r²SCAN run on Cu4SrBaO8 in #65 finished: formation energy = -1.4 eV atom⁻¹
GGA-PBEsol run on wurtzite BeO in P63mc, -1.5% biaxial strain in the (0001) plane finished: computed direct band gap = 7.729 eV; vs experiment: unstrained BeO (P63mc): band gap = 10.6 eV
HSE run on beta-silicon nitride finished: computed direct band gap = 6.01 eV; vs experiment: Si3N4 (γ, spinel, Fd-3m): band gap = 5.05 eV (direct)
GGA-PBEsol run on AlRuN2 in #115 finished: V/N = 11 Å³ per atom
r²SCAN run on PtSmSi in #109 finished: rigidity modulus = 44 GPa, Young's modulus E = 119 GPa
r²SCAN run on Au4Ca2Ba in #71 finished: ρ_calc = 8.96 g cm⁻³, cohesion energy = 3.68 eV atom⁻¹, total DOS at the Fermi energy = 0.383 per eV per atom
r²SCAN run on Ti2SrGe2 in #139 finished: V/N = 22 Å³ per atom
r²SCAN run on RhCuZn2 in Fm-3m finished: net magnetic moment μ = 0.0 μ_B/atom
r²SCAN run on GaZrPd2 in #225 finished: formation energy = -0.7 eV atom⁻¹
HSEsol run on TaTlSe3 in #186 finished: ρ_calc = 7.77 g cm⁻³, signed distance to the hull of all other phases (positive above) = 69 meV atom⁻¹
GGA-PBE run on ReCs2I6 in #225 finished: V/N = 46 Å³ per atom
HSE run on CuTlO in #63 finished: computed direct band gap = 1.28 eV, ρ_calc = 7.65 g cm⁻³, signed distance to the hull of all other phases (positive above) = 54 meV atom⁻¹
r2SCAN+rVV10 run on potassium tetrathiovanadate(V) in #217 finished: net magnetic moment μ = 0.0 μ_B/atom
GGA-PBEsol run on wurtzite GaN in P63mc, -1% uniaxial strain along [0001] finished: V/N = 11 Å³ per atom; vs experiment: unstrained GaN (P63mc): volume = 11.52 Å³/atom (diffraction)
r²SCAN run on TiCsO2 in #227 finished: ρ_calc = 4.26 g cm⁻³, signed distance to the hull of all other phases (positive above) = 188 meV atom⁻¹, cohesion energy = 5.24 eV atom⁻¹, total DOS at the Fermi energy = 0.41 per eV per atom
r2SCAN run on solid solution of 30 mol% GaSb in AlSb, Zn-doped at a level of 10^18.5 cm⁻³, after growth at 520 °C with anion share 0.5 (remark: in holes, at the solubility limit) finished: log10 of the doping limit in cm⁻³ = 20.25
r²SCAN run on Bi3Ba5 in #193 finished: highest magnetic moment on any atom = 0.06 Bohr magnetons, μ_0M_s = 0.03 T
r²SCAN run on ZnNi2Y in #51 finished: V/N = 16 Å³ per atom
r²SCAN run on Ag2SeO3 in P31m (remark: or more) finished: hole effective mass in the heaviest direction = 50 mₑ
SCAN run on Al2BAs3 in #156, in the unit cell of Al2BP3 finished: computed bandgap energy = 0.8 eV
GGA-PBEsol run on Al2InAs3 in #156 finished: V/N = 25 Å³ per atom
PBE+D3(BJ) run on HfNbS4 in P2/m, sheet, 1 layer finished: energy of cleavage = 0.5 J/m^2
GGA-PBE run on Pt6Sb2P in #139 finished: ρ_calc = 15.06 g cm⁻³, signed distance to the hull of all other phases (positive above) = 54 meV atom⁻¹, cohesion energy = 4.97 eV atom⁻¹, total DOS at the Fermi energy = 0.53 per eV per atom
GGA-PBEsol run on NiRuSi2, thin film exposing the (110) face, approximately 8 Å thick finished: N(E) within ~0.2 eV of EF = 0.567 states/eV per atom
r2SCAN+U run on Cr2KOF5 in #123 finished: ρ_calc = 3.62 g cm⁻³, signed distance to the hull of all other phases (positive above) = 118 meV atom⁻¹
GFN1-xTB (tight binding) run on Cu6Br5Cl in #157 finished: conduction-band effective mass = 0.33 mₑ
r²SCAN run on Sn16Pd17Hf17H4 in #82 finished: net magnetic moment μ = 0.0 μ_B/atom
r²SCAN run on K2H in #164 finished: electrical resistivity of a square nanowire 8 nm wide at 300 K (r2SCAN) = 29.7 μΩ cm
r²SCAN run on Co17Y2C in #12 finished: highest magnetic moment on any atom = 1.99 Bohr magnetons, μ_0M_s = 1.36 T, abs(P(EF)) = 57 %, energy advantage of parallel spin alignment over the best alternative arrangement = 97 meV per magnetic atom
r2SCAN+rVV10 run on AgRb3I4 in #114 finished: net magnetic moment μ = 0.0 μ_B/atom
GGA-PBE run on Co7Ta3B2 in #166 finished: ρ_calc = 11.99 g cm⁻³, signed distance to the hull of all other phases (positive above) = 46 meV atom⁻¹, cohesion energy = 6.36 eV atom⁻¹, total DOS at the Fermi energy = 0.75 per eV per atom
HSE run on NaK3P2O6F2 in #164 (remark: without LO-TO splitting) finished: highest-frequency Γ mode without LO–TO splitting = 1177 cm^-1